Simulation summary

1. Ba3NbV2O9 [Cm, monoclinic]: r²SCAN+U bulk modulus 157 GPa
2. MgPd4Pt2 [C2/m, monoclinic]: r²SCAN bulk modulus 183 GPa
3. Zr8Ni3Ag [P4/mmm, tetragonal]: r²SCAN bulk modulus 119 GPa
4. Sc3FeGe3 [C2/m, monoclinic]: r²SCAN bulk modulus 99 GPa
5. Ca2AlTaO6 [Fm-3m]: GGA-PBEsol bulk modulus 189 GPa
6. ZrW3Fe8 [P3m1, trigonal]: r²SCAN bulk modulus 186 GPa
7. Pr3Co3Ga [Cmcm, orthorhombic]: r²SCAN bulk modulus 67 GPa
8. ErNiP [P63/mmc, hexagonal]: r²SCAN bulk modulus 138 GPa
9. LaTa2Ru2 [I4/mmm, tetragonal]: r²SCAN bulk modulus 143 GPa
10. SrVHO2 [P4/mmm, tetragonal]: r²SCAN bulk modulus 139 GPa
11. CuWO4 [P-1]: r²SCAN+U bulk modulus 60 GPa; vs experiment: CuWO4 (triclinic cuproscheelite, P-1): bulk modulus = 139 GPa (high-pressure powder x-ray diffraction)
12. ZrWMn [Imma, orthorhombic]: r²SCAN bulk modulus 170 GPa
13. Ti3N4 [C2/m, monoclinic]: GGA-PBEsol bulk modulus 225 GPa; vs experiment: Ti3N4 (I-43d): bulk modulus = 290 GPa (X-ray P-V equation of state in a diamond anvil cell)
14. Ba3Ga2Sb4 [C2/m, monoclinic]: r²SCAN+rVV10 bulk modulus 35 GPa
15. Ta4FeRh [P4/mcc, tetragonal]: r²SCAN bulk modulus 223 GPa
16. FeCoF6 [R-3]: GGA-PBEsol bulk modulus 21 GPa
17. VCu3 [P63/mmc]: r²SCAN (remark: not the ground state) bulk modulus 135 GPa
18. quaternary Heusler MnFeCoGa: r²SCAN bulk modulus 136 GPa
19. chalcopyrite CdGeAs2 [I-42d]: GGA-PBE bulk modulus 52 GPa; vs experiment: bulk modulus = 69.7 GPa
20. behierite (TaBO4): r²SCAN bulk modulus 299 GPa
21. Ca3PI3 [I4132, cubic]: r²SCAN+rVV10 bulk modulus 28 GPa
22. Ca2SnGeN4 [I-42m, tetragonal]: r²SCAN bulk modulus 125 GPa
23. NbNiCu [P-6m2, hexagonal]: r²SCAN bulk modulus 199 GPa
24. CdHgZn2S4 [Ama2, orthorhombic]: Stillinger-Weber (force field) bulk modulus 77 GPa
25. Ba3Ti2O6 [I4/mmm, tetragonal]: GGA-PBEsol bulk modulus 109 GPa
26. Sc2PdAl3 [R-3m, rhombohedral]: r²SCAN bulk modulus 110 GPa
27. V3Si2O8 [P21/c]: r²SCAN+rVV10 bulk modulus 141 GPa
28. Sn2Ge3 [Imm2, orthorhombic]: GGA-PBEsol bulk modulus 54 GPa
29. WPt2Ni [Pmmm]: EAM (force field) bulk modulus 209 GPa
30. Mg4Pd3 [R-3, rhombohedral]: r²SCAN bulk modulus 91 GPa
31. K3Bi5Cu2S10 [Pnnm, orthorhombic]: r²SCAN+rVV10 bulk modulus 39 GPa
32. elpasolite (NH4)2NaCrF6: r²SCAN+U bulk modulus 45 GPa